DFT results

crystal & symmetry & theory & remark & result & experimental value \\
\hline
FrK3S2 & Pmc21 & HSE06 & - & computed lowest direct bandgap 3.16 eV; computed E_gap with SO coupling 3.05 eV; computed E_g^dir (with SOC) 3.12 eV & - \\
TmYH2Br4 & P-6m2 & r2SCAN+rVV10 & 4f levels left out & computed lowest direct bandgap 4.10 eV & - \\
Mg2Ge3O8 & P4332 & HSE06 & - & computed lowest direct bandgap 5.45 eV; computed E_gap with SO coupling 5.40 eV; density ρ 4.68 g/cm³; formation energy with respect to competing phases 37 meV/atom & - \\
NiSO4 (nickel sulfate) & Cmcm & r2SCANh & - & computed lowest direct bandgap 4.67 eV & - \\
Hg3AsS4Br & P63mc & HSE06 & - & computed lowest direct bandgap 2.60 eV; computed E_gap with SO coupling 2.37 eV; computed E_g^dir (with SOC) 2.57 eV & optical gap 2.43 eV (taken as an indirect gap, at room temperature, from a Tauc plot of absorption, on a single crystal) \\
NaPdBr5 & C2/c & HSE06 & - & computed lowest direct bandgap 0.54 eV; computed E_gap with SO coupling 0.39 eV; computed E_g^dir (with SOC) 0.48 eV & - \\
Cm2Sn2O7 & Fd-3m & r²SCAN & - & computed lowest direct bandgap 2.45 eV & - \\
Mg4HgS5 & R3m & HSE06 & - & computed lowest direct bandgap 2.32 eV & - \\
WSe2 (tungsten diselenide) & P63/mmc & HSE06+D3 & - & computed lowest direct bandgap 2.12 eV; computed E_gap with SO coupling 1.13 eV; density ρ 10.00 g/cm³; formation energy with respect to competing phases -637 meV/atom & smallest direct gap 1.78 eV (2H, single crystal, 117 K, A exciton series limit, n = 2 to 5, thickness above 200 nm, exciton absorption series), band gap 1.2 eV (2H), density 9.2 g/cm³ \\
Cs3Re2OF10 & I4/mmm & r²SCAN & - & computed lowest direct bandgap 0.59 eV; computed E_gap with SO coupling 0.56 eV & - \\
purpurite (manganese(III) phosphate) & - & HSE06 & - & computed lowest direct bandgap 2.98 eV & - \\
C18H30N8NiO10 & P-1 & HSE06 & - & computed lowest direct bandgap 3.61 eV & - \\
Cu2SiO3 & P212121 & HSE06 & - & computed lowest direct bandgap 3.40 eV; density ρ 3.16 g/cm³; formation energy with respect to competing phases 49 meV/atom & - \\
Na3Ba2UO6 & C2/m & HSE06 & - & computed lowest direct bandgap 3.47 eV & - \\
tetragonal barium cyanamide & - & HSE06 & - & computed lowest direct bandgap 4.02 eV; computed E_gap with SO coupling 3.83 eV & - \\
AlSe (aluminum monoselenide) & C2/m & HSE06 & - & computed lowest direct bandgap 2.84 eV; computed E_gap with SO coupling 1.97 eV & - \\
SrF2 (strontium fluoride) & P4/nmm & HSE06 & - & computed lowest direct bandgap 8.76 eV & - \\
Fr3Sb & P63/mmc & HSE06 & - & computed lowest direct bandgap 0.30 eV; computed E_gap with SO coupling 0.07 eV; computed E_g^dir (with SOC) 0.15 eV & - \\
BeB2H6 & Ibam & HSE06 & - & computed lowest direct bandgap 6.57 eV; computed E_gap with SO coupling 6.51 eV & - \\
devitrite (Na2Ca3Si6O16) & - & r²SCAN & - & computed lowest direct bandgap 5.16 eV & - \\
Fe9Si3O16 & R3m & HSE06 & - & computed lowest direct bandgap 1.07 eV & - \\
RbCdCo2Br8 & R-3 & HSE06 & - & computed lowest direct bandgap 0.22 eV & - \\
C17H20N2O & P1 & HSE06 & - & computed lowest direct bandgap 4.49 eV; computed E_gap with SO coupling 4.42 eV & - \\
ilmenite-type magnesium metastannate & R-3 & r²SCAN & - & computed lowest direct bandgap 3.74 eV; computed E_gap with SO coupling 3.54 eV & MgSnO3 (phase not stated): optical gap 3.38 eV (film, direct allowed, spray-deposited from 1:1 Mg:Sn solution, annealed at 500 C, Tauc plot) \\